tetragonal CuInHfS₄ (P4₁22) was studied in r2SCAN, where its ε_∞ (r2SCAN) equals 9.23.
Within r2SCAN, monoclinic AlPO₄ (Pm) is found to have an ε_∞ (r2SCAN) of 2.23. In the lab, AlPO4 (P3221) shows an electronic permittivity of 2.32 (in the basal plane, optical value quoted from Weber's handbook).
Within r2SCAN, ZnInPS (R3m) is found to have an ε_∞ (r2SCAN) of 7.30.
Within r2SCAN, CaGeSe2 (Pm) is found to have an ε_∞ (r2SCAN) of 10.77.
Within r2SCAN, Mg3Hg2Se5 (I-4m2) is found to have an ε_∞ (r2SCAN) of 6.31.
rhombohedral ordered LiTa₀.₇₅Nb₀.₂₅O₃ (R3) was studied in r2SCAN, where its ε_∞ (r2SCAN) equals 4.72.
Within r2SCAN, Rh2O3(II)-type Al₂O₃ is found to have an ε_∞ (r2SCAN) of 3.18. Experiment gives Al2O3 (phase not stated) an electronic permittivity of 3.1 (square of refractive index).
Within r2SCAN, tetragonal MgGeAs₂ (I4̄2d) is found to have an ε_∞ (r2SCAN) of 10.03.
Within r2SCAN, tetragonal MgHfN₂ (I4₁/amd) is found to have an ε_∞ (r2SCAN) of 7.44.
Within r2SCAN, rhombohedral CdAlBiTe (R3m) is found to have an ε_∞ (r2SCAN) of 11.45.
Within r2SCAN, MgZrO3 (R-3) is found to have an ε_∞ (r2SCAN) of 3.86.
Within r2SCAN, rhombohedral Tb₂H₄Se (R3̄m) is found to have an ε_∞ (r2SCAN) of 7.35.